When Ni2BiO4 (#227) is calculated with DFT-HSE06, the theoretical band-gap energy is 0.00 eV. We ran DFT-HSE06 on SrCd2F6 (P-31m) and found that its theoretical band-gap energy is 6.16 eV. We ran DFT-HSE06 on Be2BO3H (#167) (+1.5% isotropic strain within the (0001) plane) and found that its theoretical band-gap energy is 7.63 eV. We ran DFT-HSE06 on Ni3Ca2Ge (#194) and found that its theoretical band-gap energy is 0.00 eV. When BaB6 (Pm-3m) is calculated with r2SCAN+D4, the theoretical band-gap energy is 0.00 eV. When EuGa2O7B2 (#5) is calculated with DFT-HSE06, the theoretical band-gap energy is 2.03 eV. When HgNaCs2F6 (#225) (at a pressure of 4 GPa) is calculated with DFT (LDA) (remark: doubtful: a missing or small moment may come from starting with too little spin, or none), the theoretical band-gap energy is 0.00 eV. We ran DFT-HSE06 on Pt2Te (#63) and found that its theoretical band-gap energy is 0.00 eV. We ran r2SCAN+rVV10 on NpCdKCl6 (#163) and found that its theoretical band-gap energy is 1.91 eV. We ran r2SCAN+rVV10 on FrBiCl14 (P1) and found that its theoretical band-gap energy is 2.55 eV. We ran DFT-r2SCAN on ordered Sn0.4Ge0.6 (#44) and found that its theoretical band-gap energy is 0.00 eV. When AgTlI2 (#140) is calculated with DFT-HSE06, the theoretical band-gap energy is 2.05 eV. When ordered BeS0.5Se0.5 (#115) is calculated with DFT-HSE06, the theoretical band-gap energy is 3.40 eV. When Al3Ru2 (#139) (+0.75% strain applied along the [100] axis) is calculated with r2SCAN-L, the theoretical band-gap energy is 0.00 eV. We ran r2SCAN+U+rVV10 on (H3O)FeMo2O8·2H2O (P1) and found that its theoretical band-gap energy is 2.90 eV. We ran DFT-HSE06 on stannite InZn2CuS4 and found that its theoretical band-gap energy is 2.09 eV. Experimentally, GeSe2 (amorphous) has an optical gap of 2.18 eV (298 K, Tauc gap). When GeSe2 (Fdd2) is calculated with HSE06 with spin-orbit coupling, the theoretical band-gap energy is 2.42 eV. We ran DFT-HSE06 on PbLiRbCl6 (#149) and found that its theoretical band-gap energy is 2.91 eV. Experiment gives Ba2NiWO6 (Fm-3m) a band gap of 3.2 eV (powder, UV-visible diffuse reflectance). We ran r2SCAN+U on Ba2NiWO6 (Fm-3m) and found that its theoretical band-gap energy is 3.65 eV. We ran DFT-HSE06 on Ru8Mo (#139) and found that its theoretical band-gap energy is 0.00 eV. When PbSi4C5 (#82) is calculated with DFT-HSE06, the theoretical band-gap energy is 2.80 eV. We ran DFT-HSE06 on K7Cu3O8 (P-1) and found that its theoretical band-gap energy is 2.62 eV. When Mg2Zn2SeTe3 (P3m1) is calculated with PBEsol+U, the theoretical band-gap energy is 1.49 eV. When Y2Mg (#139) (+1.5% isotropic strain within the (100) plane) is calculated with DFT-HSE06, the theoretical band-gap energy is 0.00 eV. We ran DFT-HSE06 on LiCoBO3 (P-1) and found that its theoretical band-gap energy is 4.96 eV. We ran HSE06+D3 on C7H8N4S (P21) (-3% biaxial strain in the (001) plane, other dimensions held) and found that its theoretical band-gap energy is 3.60 eV. We ran DFT-HSE06 on In7AsSb6 (#119) and found that its theoretical band-gap energy is 0.23 eV. Experimentally, ZnGeP2 (I-42d) has a band gap of 2.0 eV (single crystal, absorption edge and electroreflectance). We ran DFT-HSE06 on zinc germanium phosphide (ZnGeP2) (#33) and found that its theoretical band-gap energy is 1.74 eV. We ran HSE12+SOC on MgPt4PdSb (P4/mmm) and found that its theoretical band-gap energy is 0.00 eV. We ran DFT-HSE06 on PaHgSrBr6 (#163) and found that its theoretical band-gap energy is 2.61 eV. We ran DFT-HSE06 on manganese(II) perrhenate (MnRe2O8) (#164) (+1.5% biaxial strain in (0001), no Poisson relaxation) (remark: not the ground state) and found that its theoretical band-gap energy is 3.67 eV. We ran r2SCAN+rVV10 on PbBiS2Br (P21/m) and found that its theoretical band-gap energy is 1.43 eV.